DFT results

| Formula | Space group | lab value | Method | Remark | Result |
|---|---|---|---|---|---|
| Na$_3$Li$_3$Fe$_2$F$_{12}$ | Ia$\bar{3}$d, no. 230 | - | r2SCAN+U | - | vib. entropy (50 K) 30 J/(mol K); vib. entropy (100 K) 120 J/(mol K); vib. entropy (200 K) 308 J/(mol K); vib. entropy (298 K) 462 J/(mol K); vib. entropy (600 K) 776 J/(mol K); vib. entropy (1000 K) 1022 J/(mol K) |
| CaIrSi$_3$ | I4mm, no. 107 | Sommerfeld coefficient = 6.6 mJ/(mol K²) (from 0.35 to 5 K, by heat capacity, on single crystals), electron–phonon coupling constant = 0.56 (noncentrosymmetric tetragonal, CeIrSi3 structure type, single crystal, by McMillan's formula, specific heat with McMillan inversion), superconducting temperature = 3.6 K (from the specific heat's onset, on a multiphase polycrystal) | Eliashberg theory (on r2SCAN's linear response, with PBEsol's spin-orbit correction) | - | γ (r2SCAN, with SOC correction if any) 7.16 mJ/(mol K²); anisotropic Eliashberg T$_c$ (r2SCAN, with any spin-orbit correction) 4.0 K; λ 0.62; superconducting transition temperature from isotropic Eliashberg theory 3.7 K; relative spread of the superconducting gap over the Fermi surface (r2SCAN, with any SOC correction) 41 %; intrinsic London penetration depth from r²SCAN, with any correction for spin-orbit coupling 58 nm |
| Sc3Hf2Zr3 | Immm | - | DFT (r2SCAN) | - | E$_{hull}$ 89 meV/atom; E$_{coh}$ per atom 5.16 eV atom⁻¹; electronic density of states at the Fermi level N(E$_F$) 1.50 per eV per atom; unrenormalized Sommerfeld coefficient γ$_0$ 28.32 mJ/(mol K²); density 6.81 g cm⁻³; formation energy with SOC 0.067 eV atom⁻¹ |
| amorphous B35Si33Al32 oxynitride with 38% N | - | - | r2SCAN+rVV10 | a learned potential made the glass | phonon entropy at room temperature 1.42 k_B per atom; zero-point energy 112 meV/atom |
| cubic ZrAl$_3$ | - | ZrAl3 (tetragonal, I4/mmm): linear thermal expansion coefficient = 12.1 10⁻⁶/K | PET-OMAD-S (machine-learned potential) | - | frequency of the lowest Γ-point optical mode (negative values denote imaginary frequencies) 205.3 cm⁻¹; mean linear expansion coefficient α at room temperature 14.47 ppm/°C; Grüneisen parameter at room temperature 1.870; heat capacity C$_p$ at room temperature 92.28 J/(mol K); entropy (298.15 K) 104.04 J/(mol K) |
| SrTi$_2$O$_4$ | Cmcm, no. 63 | - | PBEsol+DMFT | - | Sommerfeld coefficient γ 10.150 mJ/(mol K²) |
| BiVSe$_2$ | C2, no. 5 | - | DFT (r2SCAN) | - | E$_{hull}$ 73 meV/atom; E$_{coh}$ per atom 3.66 eV atom⁻¹; electronic density of states at the Fermi level N(E$_F$) 0.17 per eV per atom; unrenormalized Sommerfeld coefficient γ$_0$ 1.56 mJ/(mol K²); density 7.03 g cm⁻³; formation energy with SOC -0.651 eV atom⁻¹ |
| Co$_2$SSe$_2$ | R$\bar{3}$m, no. 166 | - | PBEsol+DMFT | - | Sommerfeld coefficient γ 15.535 mJ/(mol K²) |
| 1T-VS$_2$ | - | - | PBEsol+DMFT | - | Sommerfeld coefficient γ 7.521 mJ/(mol K²) |
| Nb$_3$Te$_5$ | P1, no. 1 | - | r2SCAN+rVV10 | - | E$_{hull}$ 45 meV/atom; E$_{coh}$ per atom 4.61 eV atom⁻¹; electronic density of states at the Fermi level N(E$_F$) 0.31 per eV per atom; unrenormalized Sommerfeld coefficient γ$_0$ 5.92 mJ/(mol K²); density 7.40 g cm⁻³; formation energy with SOC -0.502 eV atom⁻¹ |
| Y$_2$Zn$_2$Si$_3$ | Cmcm, no. 63 | - | DFT (r2SCAN) | - | E$_{hull}$ 96 meV/atom; E$_{coh}$ per atom 4.13 eV atom⁻¹; electronic density of states at the Fermi level N(E$_F$) 0.15 per eV per atom; unrenormalized Sommerfeld coefficient γ$_0$ 2.45 mJ/(mol K²); density 5.11 g cm⁻³ |
| amorphous Na$_2$O/P$_2$O$_5$-doped SiO$_2$ (16.5 mol% Na$_2$O and 5.5 mol% P$_2$O$_5$) | - | - | r2SCAN+rVV10 | a learned potential made the glass | phonon entropy at room temperature 2.00 k_B per atom; zero-point energy 95.6 meV/atom |